First-principles data

1. RbH2PO3 [P2_1/c], interstitial Li atom, assuming phase equilibrium with the bulk decomposition products: r²SCAN with HSE06 band edges (remark: further charges may be stable) defect formation energy at mid-gap 1.14 eV
2. Ba2Cu2O3 [C2/m], (100) surface, 6.5 Å film: HSE mean nearest-neighbour (NN) spacing 1.975 angstrom, distance between the top and bottom atomic planes of the slab 4.032 angstrom, minimum interatomic distance 1.772 angstrom
3. Ba2Cu2FeO6 [R-3m]: r²SCAN+U shortest Cu–O bond length 1.81 angstrom, shortest Fe–O bond length 1.99 angstrom, shortest Ba–O bond length 2.77 angstrom
4. MgIn2Ga [P4/mmm]: r²SCAN density of states at the Fermi level 0.33 per eV per atom
5. a-B0.53Si0.47O1.73: r²SCAN+rVV10 (remark: a learned potential made the glass) average Born effective charge of B 2.18 e, average Born effective charge of O -1.55 e, average Born effective charge of Si 3.25 e
6. AgCdInS3 [Cm], p-type carriers: HSE06 + SOC Seebeck coefficient at 600 K and a carrier concentration of 1e+18 cm⁻³ 643 μV K⁻¹, Seebeck coefficient at 600 K and a carrier concentration of 1e+19 cm⁻³ 445 μV K⁻¹, Seebeck coefficient at 600 K and a carrier concentration of 1e+20 cm⁻³ 247 μV K⁻¹, Seebeck coefficient at 600 K and a carrier concentration of 1e+21 cm⁻³ 70 μV K⁻¹
7. B1 HoAs(100)/rhombohedral CaCO3(10-14) stack: r²SCAN+rVV10 shortest nearest-neighbor distance across the interface 2.35 angstrom, potential step due to the interface dipole 0.889 eV
8. PaOTeBr [R3m]: r²SCAN+rVV10 shifted to the HSE06 gap theoretical absorption onset relative to the band gap 0.06 eV, energy at which direct absorption first reaches 10 per micrometre 1.30 eV, direct-transition absorption coefficient α(589 nm) 39 per μm, ideal solar cell efficiency η (thickness L = 0.5 μm, direct absorption) 26.4 %
9. L12 CrPt3 [Pm-3m]: HSE12s magnetic moment 0.8 μ_B/atom [lab value: net moment = 0.63 μB/atom (from the magnetisation, on an annealed alloy)]
10. ScCoB4 [Pbam]: r²SCAN per-axis rms displacement of Sc atoms from equilibrium at 298 K 0.058 angstrom, per-axis rms displacement of Co atoms from equilibrium at 298 K 0.052 angstrom, per-axis rms displacement of B atoms from equilibrium at 298 K 0.061 angstrom
11. Y6ZnSi2S14 [P3]: r²SCAN shortest Si–S bond length 2.10 angstrom, shortest Zn–S bond length 2.49 angstrom, shortest Y–S bond length 2.72 angstrom
12. α-SnSe [Pnma], bands: hse06, direction: fastest, kelvin: 300, field: 100, length: 50, screening: 0.074, height: 0.02: ensemble Monte Carlo (on r²SCAN's valleys corrected by HSE06, with an input set by hand) (remark: with an input chosen by hand, with couplings borrowed from higher states) MC-simulated electron mobility μn along the applied field 130 cm²/Vs
13. Bi4Te5S [Cm]: HSE06 + SOC intrinsic thermopower at 300 K with a scattering rate proportional to the density of states -104 μV K⁻¹, intrinsic thermopower at 600 K with a scattering rate proportional to the density of states -83 μV K⁻¹, intrinsic thermopower at 900 K with a scattering rate proportional to the density of states -77 μV K⁻¹
14. SnSi2 [Fm-3m]: optB86b-vdW volume 23 Å3/atom
15. Sc6Se5 [C2/m]: r²SCAN electrical resistivity of a square nanowire 8 nm wide at 300 K (r2SCAN, with any SOC correction) 142.2 uOhm cm, electron transport relaxation time τtr at 300 K (Drude model, r2SCAN, incl. any SOC correction) 8.2 fs, phonon-limited resistivity at 77 K from the Ziman formula (r2SCAN, including any spin-orbit correction) 19.61 uOhm cm, unscreened plasma frequency (r2SCAN, spin-orbit corrected where applicable) 2.28 eV, temperature coefficient of the phonon-limited resistivity at 300 K (r2SCAN, with any spin-orbit correction) 0.358 % per K, ρ_max/ρ_min over directions (r2SCAN, SOC-corrected where applicable) 1.15
16. La2FeIr4Ge3 [P-4m2]: optB88-vdW (remark: not the ground state; doubtful: it includes the strain energy of another functional's geometry) formation energy per atom -0.6 eV atom⁻¹
17. Pb2SiO4 [Pnma]: SCAN hole effective mass mh* harmonically averaged over directions 1.569 m0
18. Y3Te2S2 [C2/m]: r²SCAN+rVV10 volume 28 Å3/atom
19. TlAsF6 [R-3]: DD-RSH-CAM with spin-orbit coupling theoretical E_gap 8.1 eV
20. GeSiO4 [I41md]: r²SCAN a-axis length 6.081 angstrom, c lattice constant 5.544 angstrom, ρ 5.336 g/cm3, mean nearest-neighbour (NN) spacing 1.783 angstrom, shortest bond length from Si to its first coordination sphere 1.760 angstrom, distance from Si to its farthest first-shell neighbor 1.857 angstrom
21. Na4EuGe2Te6 [C2]: HSE theoretical E_gap 1.6 eV
22. Sr3Ag2Au9 [Immm]: r²SCAN formation energy per atom -0.5 eV atom⁻¹
23. Ta4Ru2NiPdSn4 [I-4]: GGA-PBEsol volume 19 Å3/atom
24. Ba2GeAsN [P2_1/m]: r²SCAN+rVV10 elastic constant C46 4.8 GPa
25. Fe2CoPd9 [P4/mmm]: r²SCAN elastic constant C11 236 GPa, elastic constant C12 162 GPa, elastic constant C13 154 GPa, elastic constant C33 243 GPa, elastic constant C44 90.6 GPa, elastic constant C66 96.6 GPa
26. Mg3GaBi2 [C2/m]: r²SCAN+rVV10 abs. cross section per particle volume (small sphere in water, 400–700 nm) 9.2 μm²/μm³, abs. cross section per particle volume (small sphere in water, 700–1350 nm) 4.1 μm²/μm³
27. Ba2Zn5O7 [Cmc2_1]: r²SCAN incompressibility 108 GPa
28. clinopyroxene MgGeO3, Fe-on-Mg substitution, on the 4e position, fractional coordinates 0, 0.09, 0.25: HSE trap level Et − Ev (+/0) 2.63 eV, trap depth Ec − Et (+/0) 1.96 eV
29. Ba2MoO3F4 [Cc]: r²SCAN average on-site IFC (Ba) 93 N/m, average on-site IFC (Mo) 806 N/m, average on-site IFC (O) 269 N/m, average on-site IFC (F) 73 N/m
30. Sc5YGaN7 [R3m]: PET-OMat-S (machine-learned potential) formation energy per atom -1.6 eV atom⁻¹
31. Ni9RhPt2 [P4/mmm]: r²SCAN Ni-site μ_spin magnitude (incl. SOC) 0.93 Bohr magnetons, Rh-site μ_spin magnitude (incl. SOC) 0.90 Bohr magnetons, Pt-site μ_spin magnitude (incl. SOC) 0.36 Bohr magnetons, total spin magnetic moment with spin-orbit coupling 9.39 μB per formula unit
32. In2CoNiSn2 [R3m], biaxial ε∥ = +0.8%, (11-20) plane: r²SCAN DOS near EF (about ±0.2 eV) 0.552 states/eV per atom, energy relative to the unstrained structure 1.155 meV per atom, mean in-plane normal stress in the tension-positive convention 1.268 GPa